Co7O8 (I-4m2) by r²SCAN+U -> net spin moment 0.47 Bohr magnetons per atom
Ag4K2Se3 (C2/m) by r²SCAN -> volumetric mass density 5.49 g/cm3, E_compound − E_competing phases -12 meV/atom, cohesion energy 2.94 eV/atom
Br6LiMnTi (P-1) by r²SCAN+U+rVV10 (remark: the magnetic order is undecided) -> largest atomic magnetic moment 4.53 μB, magnetisation μ0M 0.30 T, energy change from FM to the most stable non-FM ordering 0.0 meV per magnetic atom
NiTh (Pnma) by r²SCAN -> volumetric mass density 11.33 g/cm3, cohesion energy 5.69 eV/atom, density of states at the Fermi energy 0.784 per eV per atom
CrF4Sr (I4/mcm) by r²SCAN+U+rVV10 -> average volume per atom 14.4 Å³ per atom [expt.: volume = 14.64 Å³/atom (diffraction)]
sodium tetrachloroiodate (I4/mcm) by r²SCAN -> electronic part of the relative permittivity (εel) 3.92, wavenumber of the softest optical phonon 55 cm⁻¹, highest optical phonon frequency for q → 0 including the nonanalytic term 306 cm⁻¹, ν(Na) for oscillation in unison with its own images 101 cm⁻¹
As2F7Na (Imm2) by r²SCAN+rVV10 -> volumetric mass density 3.76 g/cm3, E_compound − E_competing phases 19 meV/atom, cohesion energy 3.78 eV/atom
SnWO4 (C2/c) by HSE06 -> calculated band gap 3.12 eV [expt.: SnWO4 (β (cubic), P213): band gap = 2.7 eV (direct, approximate)]